r2SCAN gives FeRuRh2 (space group P4/mmm, No. 123) a states at the Fermi level of 0.72 per eV per atom.

HSE06 gives an Al_Hf-La_Hf pair in ordered Hf0.5Zr0.5O2 (space group Pc, No. 7) (compositionally ordered alloy) a binding energy (positive if they attract) (Fermi level at mid-gap) of 0.18 eV and a binding energy (positive if they attract) (Fermi level at the conduction band's bottom) of 0.18 eV.

mBEEF gives Hf_Y (14-fold site) in Y3ZrRh4 (space group P4/mmm, No. 123) (site fraction 1/12) a density of states within about 0.4 eV of the Fermi level of 0.584 states/eV per atom.

r2SCAN gives Ta2V4C3As3 (space group C2/c, No. 15) a mean Bader charge (Ta) of 1.71 e, a mean Bader charge (V) of 1.33 e, a mean Bader charge (C) of -1.87 e and a mean Bader charge (As) of -1.03 e.

r2SCANh gives La2FeRhO6 (space group P2_1/c, No. 14) a band gap by r2SCANh of 2.27 eV and an excess of the least direct gap over the band gap by r2SCANh of 0.09 eV.

r2SCAN predicts that BiCu3Se4 (space group Pmn2_1, No. 31) (300 K) has a cubic forces at classical thermal displacements percent of harmonic of 27, a four phonon percent of heat carrying phonons scattering of 14 and a tunnelling percent of conductivity of 10.

r2SCAN predicts that CeRhZn (space group Pnma, No. 62) has a nearest neighbours (Rh–Zn) of 2.63 Å and a nearest neighbours (Ce–Rh) of 2.78 Å.

r2SCAN+rVV10 with HSE06 band edges gives V_Al in Sr5Al2Sb6 (space group Pnma, No. 62) (Wyckoff 4c, x = 0.31, y = 0.25, z = 0.8, in the chemical potential limit that most favors the defect) a formation energy with Fermi level at valence band top (charge -3) of 3.25 eV.

HSE06 with spin–orbit coupling predicts that hole transport in Ba2CaIn2As4 (space group C2/m, No. 12) has a Seebeck coefficient at 900 K (doping 1e+18 per cm³) of 84 μV/K, a Seebeck coefficient at 900 K (doping 1e+19 per cm³) of 468 μV/K, a Seebeck coefficient at 900 K (doping 1e+20 per cm³) of 297 μV/K and a Seebeck coefficient at 900 K (doping 1e+21 per cm³) of 112 μV/K.

PBEsol gives Pb4SnSe4Te(010) surface (space group Cm, No. 8) (4.3 Å thick layer) a surface electron affinity of 3.4 eV.

HSE06 predicts that AlAg (space group P-3m1) (4 + 4 superlattice) has a volume of 17 Å³/atom. Measurements on AlAg (R-3m) find a volume of 17.18 Å³/atom (diffraction).

r2SCAN predicts that Li2NbO2N (space group C2/c) has a field gradient Vzz (Nb) of -3.64 ×10²¹ V/m², a field gradient's asymmetry (Nb) of 0.87, a quadrupole coupling size (Nb) of 28.2 MHz, a highest NQR line (Nb) of 4.40 MHz, a field gradient Vzz (O) of -0.97 ×10²¹ V/m² and a field gradient's asymmetry (O) of 0.39.

r2SCAN gives S migration by the vacancy mechanism in SnO2 (space group P42/mnm) (rutile, on O's site, paired with a vacancy of O, charge +2) a migration barrier (along [0 0 1]) of 2.19 eV, a top of the highest hop in which the guest moves of 2.05 eV and a upper bound on the migration barrier (in all three dimensions) of 2.24 eV.

HSE06 gives BaLaCuTe3 (space group P2_1/m, No. 11) a calculated band gap of 1.1 eV.

r2SCAN+rVV10 predicts that Ac2GeBr2 (space group P-3m1, No. 164) has a volume of 36 Å³/atom.

r2SCAN+rVV10 gives P63/mmc AuSn(10-11) on P-3m1 Ni2In3(01-11) a work of separation of 2.37 J/m², a shortest distance across of 2.61 Å and a contact potential of 0.34 eV.